Computed values

compound & space group & case & theory & remark & volume per atom [Å3/atom] & measured \\
\hline
TaNiPtCu & #119 & - & r2SCAN & - & 13.6 & - \\
Ca3MoO5 & #15 & - & r2SCAN & - & 13.0 & - \\
Pb2PoS & #194 & - & r2SCAN & - & 31.9 & - \\
Ge2SiC & #160 & - & HSE06 & - & 16.5 & - \\
alpha-TiO & C2/m & - & r2SCAN & - & 10.7 & volume 10.80 Å³/atom (diffraction) \\
TlCrGeTe3 & #11 & - & r2SCAN+rVV10 & - & 29.4 & - \\
MgCdNp2O8 & #65 & - & r2SCAN+U & - & 13.2 & - \\
TiPd12Al3 & #123 & - & r2SCAN & - & 14.6 & - \\
Ni3BeSi4 & #166 & - & r2SCAN & - & 11.8 & - \\
Nb2O5 & #11 & - & rev-vdW-DF2 & - & 12.7 & Nb2O5 (C2/c): volume 11.91 Å³/atom (diffraction) \\
AuIn & #11 & - & PBEsol & doubtful: it relaxed to a cell whose proportions differ from the given one's by over 8% & 20.7 & - \\
PtPbBiO6 & #149 & +1.2% isotropic strain within the (0001) plane & PBEsol & - & 14.1 & - \\
CaNiRhGe2 & I-4m2 & - & r2SCAN & - & 17.1 & - \\
LaRh2Sb2 & #129 & - & r2SCAN & - & 21.8 & - \\
hcp Rb & - & - & MACE-MPA-0 (machine-learned potential) & - & 94.7 & Rb (Im-3m): volume 88.56 Å³/atom (90 K, diffraction) \\
Rb2O2 & #71 & - & r2SCAN & - & 22.1 & - \\
Zn4Sb2Te3 & #141 & - & r2SCAN+rVV10 & - & 28.8 & - \\
Ti8Zn16Ga8H & #6 & NSP calculation & r2SCAN & - & 14.3 & - \\
BiF3 & Cmcm & - & rev-vdW-DF2 & - & 13.7 & BiF3 (Fm-3m): volume 12.10 Å³/atom (295 K, diffraction) \\
LaZr2Co2 & I4/mmm & - & r2SCAN & - & 20.4 & - \\
Mg2Cd3S5 & #8 & - & r2SCAN & - & 24.2 & - \\
La13Ga2 & #2 & - & r2SCAN & - & 34.8 & - \\
TaWMn3Ge & P63mc & - & r2SCAN & - & 13.5 & - \\
Ti3Si4C7 & R3m & at 4.5 GPa & BEEF-vdW & - & 11.4 & - \\
Mg3ZnO4 & #187 & - & BEEF-vdW & - & 11.6 & - \\
C2H6Zn & #14 & - & HSE06+D3 & doubtful: two programs disagree under rVV10 & 10.0 & volume 10.61 Å³/atom (150 K, diffraction) \\
Gd2Ir3Al9 & #63 & - & r2SCAN & - & 16.7 & - \\
NiCuAl2 & #156 & - & SevenNet-l3i5 (machine-learned potential) & - & 13.5 & - \\
Rh3Cu2Ag2 & #139 & - & PET-OMat-S (machine-learned potential) & - & 14.5 & - \\
Ti7Ni6 & #166 & +0.75% isotropic strain within the (0001) plane & PBEsol & - & 13.3 & - \\
HfCu4Zn & #216 & - & HISS+SOC & - & 13.7 & - \\
Ba2Sr2O(O2)3 & P4/m & - & r2SCAN+rVV10 & - & 16.7 & - \\